r2SCAN gives Ca2 Cu4 Ga3 Pd1 (#115) an unscreened plasma energy of the conduction electrons of 5.81 eV, a minimum unscreened plasma energy over polarizations of 4.56 eV, a lowest plasmon frequency of 12.46 eV, a LSPR quality factor −ε′/ε″ (λ = 633 nm) of 1.4, an absorptance averaged over the solar spectrum in the opaque limit of 25 % and a daylight transmittance of a 10 nm film of 39 %.
r2SCAN gives B6 Nb5 (001) (#65) (Nb2B4-terminated, with Nb3B2 beneath and, on the other side, Nb3B2-terminated, with Nb2B4 beneath) a surface energy averaged over both terminations of 3.90 J m-2 and a directionally averaged mean tensile surface stress f of 2.0 N/m.
r2SCAN predicts that Mg1 Ru2 W1 (#225) has a N(EF) with SOC of 0.10 per eV per atom and a cohesive energy with SOC of 5.55 eV atom⁻¹.
HISS predicts that Al2 La1 Pt2 Sc1 (#164) (at 8 GPa) has a lowest optical-branch frequency at the BZ center (negative for an imaginary mode) of 81.35 1/cm.
r2SCAN predicts that Al1 Ga1 O4 Zn1 (100) (#74) (terminated by a half layer of O, with a half layer of Al, a half layer of O and ZnGaO2 beneath, from the bulk band edges) has a surface electron affinity χ of 3.8 eV.
r2SCAN gives SrNiIn4 (Cmcm) an atomic volume of 23 Å³/atom.
r2SCAN predicts that Ce1 In4 Pd1 (112) (#63) (In-terminated, with Pd and CeIn2 beneath) has a Ce magnetic moment (topmost sites, within atomic spheres) of 1.07 μB.
r2SCAN+rVV10 with HSE06 band edges gives interstitial H in Ag1 La1 S1 Se2 Sr1 (#63) (in the growth that favours it most) a defect formation energy ΔHD,q (q = +1, EF = EV) of 0.66 eV, a defect formation energy ΔHD,q (q = 0, EF = EV) of 2.22 eV and a defect formation energy ΔHD,q (q = -1, EF = EV) of 3.35 eV.
r2SCAN gives O12 Ru1 Y6 (#148) an E_hull of 14 meV per atom, an E_coh per atom of 6.70 eV atom⁻¹ and a mass per unit volume of 5.38 g/cm³.
r2SCAN with spin–orbit coupling predicts that p-type carriers in orthorhombic AISe (remark: The undoped crystal's own electrons and holes change the coefficient by 10 μV/K or more up to 10¹⁸ per cm³ at 600 K and up to 10¹⁹ at 900 K, and the second set's often at heavier doping and lower temperature too. Those values, of which some even have their sign reversed, hang on the gap, and on giving electrons and holes the same relaxation time. r2SCAN usually makes a gap too narrow. HSE06 gives these bands a gap of 0.99 eV) has a 900 K Seebeck coefficient when doped to 1e+18 carriers per cubic centimeter of -190 μV K⁻¹, a 900 K Seebeck coefficient when doped to 1e+19 carriers per cubic centimeter of 345 μV K⁻¹, a 900 K Seebeck coefficient when doped to 1e+20 carriers per cubic centimeter of 290 μV K⁻¹ and a 900 K Seebeck coefficient when doped to 1e+21 carriers per cubic centimeter of 132 μV K⁻¹.
r2SCAN+U predicts that Ca1 Cu1 F4 (#88) has a principal EFG component Vzz at the Ca site of 0.63 ×10²¹ V/m², an EFG asymmetry (Ca) of 0.00, a size of the Ca NMR quadrupolar coupling CQ of 0.620 MHz, a highest nuclear quadrupole resonance frequency of calcium of 0.133 MHz, a principal EFG component Vzz at the Cu site of -22.7 ×10²¹ V/m² and an EFG asymmetry (Cu) of 0.00.
r2SCAN predicts that Cu1 Ga1 La1 Ni1 (#160) has an ε2^inter(0.5 eV) of 72, an ε2^inter(0.75 eV) of 41, an ε2^inter(1 eV) of 29, an ε2^inter(1.25 eV) of 23, an ε2^inter(1.5 eV) of 21 and an ε2^inter(2 eV) of 14.
r2SCAN+rVV10 predicts that a film of cubic TiW(100) [bcc (100)] on tetragonal tin dioxide (100) (remark: this method failed a lab check: work of separation) has an interface separation energy of 4.33 J m-2.
r2SCAN+DMFT at 600 K with a fixed double counting predicts that B2 CoAl (Pm-3m) (double counting: fixed, bands: r2scan, kelvin: 600) has a percentage of magnetic-ion-derived states at the poorer edge of the DMFT gap Eg, reported as 0 if Eg is zero or set by a wide band of 0.00 %.
r2SCAN+rVV10 gives Rb6 S7 Sn2 (#19) a second-order elastic constant C44 of 7.6 GPa, a second-order elastic constant C55 of 5.9 GPa and a second-order elastic constant C66 of 11.0 GPa.
r2SCAN gives BaAu6Ge2 (P4/mmm) an average interband contribution to Im(ε) in the 800–2500 nm range of 35.
r2SCAN gives As4 Cu2 La1 Y1 (#99) a reflection dip wavelength λ_dip of 480 nm and a dip reflectance of 39 %.
r2SCAN+rVV10 predicts that a film of tetragonal strontium orthotitanate (001) on cubic strontium titanate (100) has an interface separation energy of 3.00 J m-2, a minimum atom–atom distance between film and substrate of 1.94 Å and an interface dipole of -2.79 eV.
r2SCAN predicts that B3 Ni1 W3 (001) (#63) (terminated by a half layer of Ni, with WB beneath) has an E_vac − EF of 4.8 eV.
r2SCAN with spin–orbit coupling gives conduction-band electrons in Ba1 Cu1 La1 S1 Se2 (#63) a peak τ-scaled power factor σS²/τ at room temperature of 3.5 ×10¹⁰ W/(m K² s), a peak τ-scaled power factor σS²/τ at 600 K of 9.8 ×10¹⁰ W/(m K² s) and a peak τ-scaled power factor σS²/τ at 900 K of 18 ×10¹⁰ W/(m K² s).
HSE06 with spin–orbit coupling predicts that conduction-band electrons in KBe2(BO3)F2 (potassium fluoroboratoberyllate) (#167) has a 300 K Seebeck coefficient when doped to 1e+18 carriers per cubic centimeter of -424 μV K⁻¹, a 300 K Seebeck coefficient when doped to 1e+19 carriers per cubic centimeter of -232 μV K⁻¹ and a 300 K Seebeck coefficient when doped to 1e+20 carriers per cubic centimeter of -77 μV K⁻¹.
r2SCAN gives Ir1 Mo3 Ti4 (#47) a 3d-projected local density of states at the Fermi level per eV per titanium atom of 0.93, a 4d-projected local density of states at the Fermi level per eV per molybdenum atom of 1.18 and a 5d-projected local density of states at the Fermi level per eV per iridium atom of 0.21.
HSE06+D3 gives orthorhombic caesium tin bromide a net magnetization of 0.0 μB per atom.
Experimentally, Ba1 S3 Ta1 (P63/mmc) has a volume of 23.31 Å³/atom (diffraction). r2SCAN predicts that Ba1 S3 Ta1 (#62) has an atomic volume of 23 Å³/atom.